Simulation summary

| compound | space group | case | method | result | measured |
|---|---|---|---|---|---|
| Ni(NH3)2C2O4 | C2/c | - | derived from the RPA on the spins' coupling (on r2SCAN+U's orbitals) | lead of the best antiparallel order over parallel spins by the RPA 7.1 meV per magnetic atom | - |
| Ga-jadeite (NaGaSi2O6) | - | - | DFT (r2SCAN) | bulk modulus 129 GPa | bulk modulus = 122 GPa (clinopyroxene, 300 K) |
| potassium yttrium zinc bromide KYZnBr6 | P-31c, #163 | - | r2SCAN+rVV10 | electron density of states mass 1.8 m_e; effective density of conduction states at 300 K 6.3e+19 per cm³; distance to the next conduction band 0.00 eV; hole mass 5.2 m_e; hole density of states mass 8.8 m_e; effective density of valence states at 300 K 6.6e+20 per cm³ | - |
| tantalum sulfide Ta2S3 | P2_1/m, #11 | - | DFT (r2SCAN) | elastic constant (C44) 66.3 GPa; elastic constant (C55) 68.2 GPa; elastic constant (C66) 45.5 GPa; elastic constant (C15) 10.3 GPa; elastic constant (C25) 15.5 GPa; elastic constant (C35) 21.0 GPa | - |
| Cs3Am2Cl8 | P-1 | - | r2SCAN+rVV10 | states at the Fermi level 0.57 per eV per atom | - |
| barium yttrium nickel oxide BaYNiO4 | I4mm, #107 | - | r2SCAN+U | width of hyperbolic range 0.15 eV; mean interband ε2 from 800 to 2500 nm 4.9 | - |
| intermetallic Ni2PtZn | I4/mmm, #139 | - | DFT (r2SCAN) | resistivity times mean free path along worst axis 9.97 ×10⁻¹⁶ Ω m²; spin polarisation of current 64 % | - |
| Bi2Te2BrCl | P3m1, #156 | - | r2SCAN+rVV10 | energy above hull 0.0 meV/atom; cohesive energy 2.78 eV/atom; density 6.41 g/cm³; formation energy with spin-orbit coupling -0.557 eV/atom | - |
| InGa3Sb2As2 | Pmm2 | - | PBEsol+D3(BJ) | calculated band gap 0.00 eV | - |
| SiC | P3m1, #156 | +3% (11-20) biaxial strain | r2SCAN+D3(BJ)-ATM | energy relative to the unstrained cell 32.38 meV/atom; mean in-plane stress, positive in tension 16.06 GPa | - |
| C13H11CoNO6 | P-1 | - | r2SCAN+rVV10 | bulk over shear modulus 2.98; longitudinal sound speed 4.80 km/s; transverse sound speed 2.31 km/s; mean sound speed 2.60 km/s; Debye temperature 368 K; minimum lattice thermal conductivity 1.2 W/(m K) | - |
| intermetallic TiAg7 | Fm-3m, #225 | double counting: fixed, bands: r2scan, kelvin: 600 | r2SCAN+DMFT at 600 K with a fixed double counting | magnetic ions' share of the states at the poorer edge of the gap by DMFT, taken as 0 if there is no gap or a wide band sets it 0.00 % | - |